rhombohedral Ba₂NBr (R3̄m), electron transport
functional: r2SCAN + spin-orbit coupling
remark: The undoped crystal's own electrons and holes change the coefficient by 10 μV/K or more up to 10¹⁸ per cm³ at 900 K, and the second set's often at heavier doping and lower temperature too. Those values hang on the gap, and on giving electrons and holes the same relaxation time. r2SCAN usually makes a gap too narrow. HSE06 gives these bands a gap of 1.90 eV
(S²σ/τ)_max at T = 300 K: 12 ×10¹⁰ W/(m K² s)
(S²σ/τ)_max at T = 600 K: 32 ×10¹⁰ W/(m K² s)
(S²σ/τ)_max at T = 900 K: 55 ×10¹⁰ W/(m K² s)

trigonal AlGaN₂ (P3m1), substitutional silicon impurity at the aluminum site (Si_Al), optimal growth conditions for forming the defect
functional: r2SCAN with HSE06 band edges
formation energy (charge +1, Fermi level at VBM): -2.27 eV
formation energy (charge 0, Fermi level at VBM): 1.90 eV

hexagonal Ga₂Mn₃Tm₃Si (P6̄2m)
functional: r²SCAN
average Bader volume per Tm atom: 16.3 Å3
average Bader volume per Mn atom: 16.8 Å3
average Bader volume per Ga atom: 25.1 Å3
average Bader volume per Si atom: 23.0 Å3

trigonal WPtSe₄ (P3̄m1)
functional: r2SCAN+rVV10
formation enthalpy: -0.3 eV atom⁻¹

orthorhombic Bi₂CaSr₃ (Ibam)
functional: r2SCAN+rVV10 shifted to the HSE06 gap
RI (long-wavelength limit): 3.51
optical dielectric constant: 12.3
refractive index at 589 nm: 3.02
static electronic birefringence: 0.165
birefringence Δn at 589 nm: 0.154
photon energy hν at the 1 per micron onset of direct absorption: 0.85 eV

tetragonal RhZnLiF₆ (P4₂nm)
functional: r²SCAN
Zn NQCC (absolute value): 5.32 MHz
frequency of the uppermost Zn NQR line: 1.58 MHz
Rh-site V_zz: 3.32 ×10²¹ V/m²
electric field gradient asymmetry η at the rhodium nucleus: 0.20

orthorhombic FeMn₇Ca₆Sr₂O₂₄ (Amm2)
functional: HSE
computed energy gap for one spin direction: 2.01 eV

trigonal Mg₂CaN₂ (P3̄m1)
functional: r²SCAN
maximum phonon frequency: 657 cm-1
highest long-wavelength LO phonon frequency ω_LO: 657 cm-1
phonon band centre: 350 cm-1
Θ_D from the first moment of the phonon DOS: 672 K
largest phonon band gap: 0 cm-1
zero-point vibrational energy (ZPVE): 65.2 meV per atom

monoclinic Sn₂CdPbTe₄ (P2/m)
functional: DFT-LDA
volume: 30 A^3/atom

tetragonal Ga₂AuNiTe₄ (I4̄)
functional: r2SCAN+rVV10
average Bader volume per Ni atom: 16.6 Å3
average Bader volume per Au atom: 28.4 Å3
average Bader volume per Ga atom: 18.6 Å3
average Bader volume per Te atom: 35.1 Å3

hexagonal IrNbGe (P6̄m2)
functional: optB88-vdW
DOS within ~0.2 eV of E_F: 0.328 states/eV per atom
average electron speed at the Fermi level: 4.201 10⁵ m/s

monoclinic SbBiTeSe₂ (Cm)
functional: HSE06+D3(BJ)
computed band gap: 0.9 eV
lab value: SbBiTeSe2 (alloy, R-3m): band gap 0.26 eV (5 K, onset of infrared transmittance)